DFT results

La-Mg-Bi compound La₃MgBi₅ (P6₃/mcm) by r2SCAN+rVV10 → enthalpy of formation -0.90 eV per atom
lanthanum aluminum chloride (La₃AlCl₃) (Pm3̄m) by r2SCAN+rVV10 → enthalpy of formation -1.79 eV per atom
tantalum tungsten nitride (TaWN₂) (P6̄m2) by r2SCAN → enthalpy of formation -0.72 eV per atom
Sc-Mg-Cu compound ScMgCu₄ (F4̄3m) by r2SCAN → enthalpy of formation -0.23 eV per atom
Ba₅Re₃O₁₅Cl (P6₃cm) by HSE06 → enthalpy of formation -2.38 eV per atom
rock-salt germanium carbide (Fm3̄m) by r2SCAN+rVV10 → enthalpy of formation 1.20 eV per atom
ordered K₀.₂₅Li₀.₇₅I (Pm3̄m) by PBEsol → enthalpy of formation -1.34 eV per atom
Na-Zn-Bi compound NaZnBi (P4/nmm) by r2SCAN+rVV10 → enthalpy of formation -0.26 eV per atom
TiPtSi (P-62m) by r2SCAN → enthalpy of formation -1.02 eV per atom
CsPO₃ (cesium metaphosphate) (P2₁/c) by HSE06 → enthalpy of formation -2.35 eV per atom [lab value: formation enthalpy -1241 kJ/mol, or -2.573 eV/atom (298.15 K, National Bureau of Standards evaluation)]
KCu₄AsS₄ (P2₁) by r2SCAN → enthalpy of formation -0.47 eV per atom
platinum zinc germanide (PtZnGe) (Pnma) by PBEsol → enthalpy of formation -0.39 eV per atom
ordered Al₂Hf₀.₅Ti₀.₅O₅ (Amm2) by r2SCAN → enthalpy of formation -3.42 eV per atom
indium tin chloride (InSn₂Cl₅) (P2₁/c) by r2SCAN → enthalpy of formation -1.11 eV per atom
potassium gold aluminum arsenide (K₂AuAlAs₂) (Ibam) by r2SCAN → enthalpy of formation -0.55 eV per atom
NaAuF₄ (sodium tetrafluoroaurate) (I4₁/a) by r2SCAN → enthalpy of formation -1.85 eV per atom
manganese beryllium nitride (Mn₃Be₂N) (C2/m) by r2SCAN+rVV10 → enthalpy of formation -0.33 eV per atom
Cs₂HfI₆ (caesium hafnium iodide) (Fm3̄m) by HSEsol → enthalpy of formation -1.41 eV per atom
actinium zinc nitride (AcZn₃N₃) (P6₃/mmc) by HSE06 → enthalpy of formation -0.25 eV per atom
Ca-Pt compound CaPt₃ (Pm3̄m) by PBE → enthalpy of formation -0.57 eV per atom
KIO₂F₂ (potassium difluoroiodate) (Pca2₁) by PBE0 → enthalpy of formation -1.43 eV per atom [lab value: formation enthalpy -1.514 eV/atom (298 K, solution calorimetry)]
KAuTe (Imma) by r2SCAN → enthalpy of formation -0.76 eV per atom
In₂Ge₃O₂ (P4̄2₁m) by r2SCAN → enthalpy of formation -0.86 eV per atom
TlInBr₄Cl₂ (C2/m) by r2SCAN+rVV10 → enthalpy of formation -0.94 eV per atom
cadmium lead tin selenide (CdPbSnSe₃) (P3m1) by LDA (remark: doubtful: it includes the strain energy of another functional's geometry) → enthalpy of formation -0.46 eV per atom
tantalum molybdenum nitride (Ta₂MoN₃) (P6̄m2) by PBEsol → enthalpy of formation -1.05 eV per atom
LaCo12B6 (R-3m) by r2SCAN → enthalpy of formation -0.24 eV per atom
sodium ruthenium phosphide (NaRu₂P₂) (I4/mmm) by r2SCAN+rVV10 → enthalpy of formation -0.69 eV per atom
U-Ni-Bi compound U₃Ni₃Bi₄ (I4̄3d) by r2SCAN → enthalpy of formation -0.36 eV per atom
CdIBr (Pmc21) by HSE06+D3 → enthalpy of formation -0.77 eV per atom
ordered In₀.₅Al₀.₅As₀.₂₅Sb₀.₇₅ (Pm) by PBEsol → enthalpy of formation -0.10 eV per atom
lithium calcium arsenide (LiCaAs) (P6̄2m) by r2SCAN+rVV10 → enthalpy of formation -1.23 eV per atom